DFT results

crystal, space group, case, method, remark, result, lab value
Sr2Ni4Ga3Ge, P-4m2, -, r2SCAN, -, shortest Ni–Ga bond length 2.41 angstrom; shortest Ni–Ge bond length 2.44 angstrom; shortest Sr–Ni bond length 3.19 angstrom, -
Hf9Zr5Ge2O32, P-42m, -, r2SCAN, -, formation enthalpy -3.51 eV per atom, -
Zn2FeV3O11, P-1, -, r²SCAN+U, -, Vzz(Fe) -3.77 ×10²¹ V/m²; (Vxx − Vyy)/Vzz at the Fe site 0.56, -
WVO4, I41md, -, r2SCAN, -, DOS within ~0.4 eV of EF 0.356 states/eV per atom, -
LaMnF6, P2_1/m, -, r²SCAN+U, the magnetic order is undecided, maximum local magnetic moment 3.26 μB; magnetisation μ0M 0.43 T; energetic preference for ferromagnetism over the lowest-lying alternative ordering 0.0 meV per magnetic atom, -
Ba4InNbO8, Cmmm, -, r2SCAN, -, Vzz(In) -10.4 ×10²¹ V/m²; (Vxx − Vyy)/Vzz at the In site 0.06; magnitude of the In quadrupole coupling constant 195 MHz; highest-frequency In NQR line 32.4 MHz; Vzz(Nb) 1.16 ×10²¹ V/m²; (Vxx − Vyy)/Vzz at the Nb site 0.62, -
Gd2OS2, P2_1/c, -, r2SCAN, -, vibrational free energy F_vib at T = 50 K 40 meV/atom; vibrational free energy F_vib at T = 100 K 37 meV/atom; vibrational free energy F_vib at T = 200 K 21 meV/atom; vibrational free energy F_vib at T = 298 K -5 meV/atom; vibrational free energy F_vib at T = 600 K -125 meV/atom; vibrational free energy F_vib at T = 1000 K -342 meV/atom, -
Sr2CoTaO6, Fm-3m, -, r2SCAN, -, distance to the convex hull 0.0 meV/atom; cohesive energy Ec 6.16 eV per atom; ρ 7.25 g/cc; formation energy with SOC -2.830 eV per atom, -
Hf2RhAu6, C2/m, -, r2SCAN, -, unscreened Drude plasma energy 3.87 eV; minimum unscreened plasma energy over polarizations 3.13 eV; lowest volume plasmon energy Ep 11.72 eV; solar absorptance of an opaque sample 46 %; VLT (10 nm film) 21 %; width of the hyperbolic frequency range 0.00 eV, -
ZrTaNi2, Amm2, -, r2SCAN, -, interband ε2 at 3 eV 18; interband ε2 at 5 eV 13, -
Cu5Au6Sb, P2/m, 121Sb Mössbauer spectroscopy, r2SCAN, -, δ(Sb) relative to InSb -1.70 mm/s; quadrupole coupling eQV_zz at the Sb site 2.48 mm/s; Vzz(Sb) -5.65 ×10²¹ V/m²; (Vxx − Vyy)/Vzz at the Sb site 0.74, -
Zr4AgN2, Cmcm, -, r2SCAN, -, magnetization M 0.00 μB/atom, -
WMoSi2C4, P3m1, [0001] axis strained uniaxially by +2%, PET-OMat-S (machine-learned potential), -, cell volume per atom 11.7 A^3/atom, -
Ti6In2O, Fm-3m, -, PBEsol, -, formation enthalpy -0.81 eV per atom, -
Ag2CdGeTeSe3, Cm, Sr on Ag's site, HSE06, -, (0/1+) thermodynamic transition level above the valence band edge 0.69 eV; (0/1+) thermodynamic transition level below the conduction band edge 0.01 eV, -
UGe2, Cmmm, -, HSE06, -, magnetization M 0.64 μB/atom, "saturation moment per atom = 0.4667 μB (orthorhombic, ferromagnetic)"
Cu2HgSnTeSe3, Cm, -, HSE06, -, theoretical Eg^dir 0.29 eV; theoretical Eg (with SOC) 0.19 eV; theoretical minimum direct band gap with spin-orbit coupling 0.19 eV, -
CaMgGeO4, Pnma, -, r²SCAN shifted to the HSE06 gap, -, long-wavelength refractive index 1.70; ion-clamped dielectric constant 2.90; refractive index at 589 nm 1.72; Δn(λ → ∞) 0.041; birefringence at 589 nm 0.043; Abbe number Vd 52, -
AgAlS2, Amm2, in the AgAlSe2 lattice, r2SCAN, -, average nearest-neighbor distance 2.310 angstrom; avg. NN distance at the S site (4 neighbors) 2.581 angstrom, -
rock-salt ScAs, Fm-3m, "(111) surface, ending in half a plane of Sc over As", r2SCAN, -, work function Φ 2.35 eV, -
Mg2Si, Fm-3m, -, HSE06, -, formation enthalpy -0.19 eV per atom, formation enthalpy = -67 kJ/mol
alpha-WB, I4_1/amd, "(103)-oriented surface, outermost layer W, subsurface W and B", r2SCAN, -, displacement of surface tungsten atoms away from the middle of the slab -0.22 angstrom, -
Sr4MgGa2, R-3m, -, r2SCAN, -, Vzz(Mg) -0.12 ×10²¹ V/m²; (Vxx − Vyy)/Vzz at the Mg site 0.00; magnitude of the Mg quadrupole coupling constant 0.600 MHz; highest-frequency Mg NQR line 0.180 MHz; Vzz(Ga) -0.79 ×10²¹ V/m²; (Vxx − Vyy)/Vzz at the Ga site 0.00, -
La4PtO7, C2/m, -, r2SCAN, -, band gap pressure coefficient 14.9 meV/GPa; theoretical ∂Eg/∂(ln V) -1.78 eV; theoretical volume deformation potential of the minimum direct band gap -3.11 eV; hydrostatic bulk modulus 119 GPa, -
CsGeCl3, P2_1/c, -, "a photodiode's simulation (drift-diffusion, with HSE06's gap and AMSET on r²SCAN's bands)", "for evenly absorbed light, since the calculation absorbs none", bandwidth (BW) as a photodiode 3.29 GHz; photocurrent density at saturation 1237.3 A/cm², -
CdHg3S4, I-42m, -, r2SCAN, -, cell volume per atom 25.9 A^3/atom, -
NaNbSe2, P63/mmc, -, r2SCAN, -, distance to the convex hull 0.0 meV/atom; cohesive energy Ec 4.34 eV per atom; ρ 5.57 g/cc, -
SmScO3, Pnma, -, PBE, -, polycrystalline shear modulus G 81.5 GPa; E_iso 209 GPa; Poisson coefficient ν in the isotropic approximation 0.284; elastic constant C11 291 GPa; elastic constant C12 111 GPa; elastic constant C13 118 GPa, -
WTe2, P-6m2, biaxially strained by -0.5% in the (0001) plane, r2SCAN, doubtful, harmonic average of the effective mass of holes over crystal directions 0.599 mₑ, -
Hf2PdPt3, Pmc2_1, -, r2SCAN, -, Vzz(Pd) -6.61 ×10²¹ V/m²; (Vxx − Vyy)/Vzz at the Pd site 0.57; magnitude of the Pd quadrupole coupling constant 105 MHz; highest-frequency Pd NQR line 30.0 MHz, -
Sc2MgMo, Pmmm, -, r2SCAN, -, ρ 4.11 g/cc, -
Ba4Lu6O13, Iba2, -, r²SCAN with spin–orbit coupling, -, magnitude of the valence-band spin splitting 7 meV; k-linear spin-splitting coefficient of the valence band 0.17 eV Å; energy separation of the spin-split conduction bands 0.00 meV, -